## trigonal BiSb5Se2Te7 in P3m1, P_{Se} center (3-fold site), on 1 of 6 sublattice sites
rVV10 results
remark: doubtful
substitution energy E_sub: 1.07 eV

## triclinic C40H24CuN6O6 in P-1
r2SCAN+rVV10 results
me* (23° from a*): 26 m₀

## tetragonal KNaMg2Bi2 in P4mm
PET-MAD-S 1.6 (machine-learned potential) results
ΔEf: -0.57 eV per atom

## Mg6InAl in P4/mmm
DFT-r2SCAN results
DOS within ~0.2 eV of EF: 0.368 states/eV per atom

## triclinic C7H3ClN2O2 in P-1, at a pressure of 4.5 GPa
r2SCAN+D3(BJ) results
unit cell dimension a: 6.731 Å
b: 6.712 Å
length of lattice vector c: 7.416 Å
crystal density: 2.019 g/cm3
average nearest-neighbor distance: 1.219 Å
minimum first-shell distance around H: 1.076 Å
lab value: C7H3ClN2O2 (P-1): a = 7.226, b = 7.761, c = 7.797 Å (single crystal, 294 K, single-crystal X-ray diffraction, on the paper's own axes)

## rhombohedral Co7Pt6 in R-3m
DFT-r2SCAN results
Co 3d projected DOS at the Fermi level (states/eV per Co atom): 0.90
Pt 5d projected DOS at the Fermi level (states/eV per Pt atom): 0.38

## SrScMgPt2 in I-4m2
DFT-r2SCAN results
real part of the relative permittivity at 633 nm: -1.3
Im(ε) at 633 nm: 12

## hexagonal Er2Mn12P7 in P-6
DFT-r2SCAN results
Er 5d projected DOS at the Fermi level (states/eV per Er atom): 0.46
Mn 3d projected DOS at the Fermi level (states/eV per Mn atom): 0.71
P 3p projected DOS at the Fermi level (states/eV per P atom): 0.11

## Ca4MgAg in P4/mmm
DFT-r2SCAN results
density of states at the Fermi level: 0.91 per eV per atom

## monoclinic TlGaSe2 in C2/c
DFT-HSE06 results
calculated smallest direct band-gap energy Eg,dir: 1.91 eV
calculated fundamental gap including spin–orbit effects: 1.58 eV
calculated SOC-corrected minimum direct gap: 1.67 eV
lab value: band gap 1.95 eV (monoclinic, indirect)

## rhombohedral Ti4GaC2 in R-3m
DFT-r2SCAN results
incompressibility: 146 GPa

## monoclinic GaTaO4 in C2/m, mobile holes (h⁺)
HSE06 with spin–orbit coupling results
highest power factor normalised by the relaxation time at 300 K: 19 ×10¹⁰ W/(m K² s)
highest power factor normalised by the relaxation time at 600 K: 32 ×10¹⁰ W/(m K² s)
highest power factor normalised by the relaxation time at 900 K: 39 ×10¹⁰ W/(m K² s)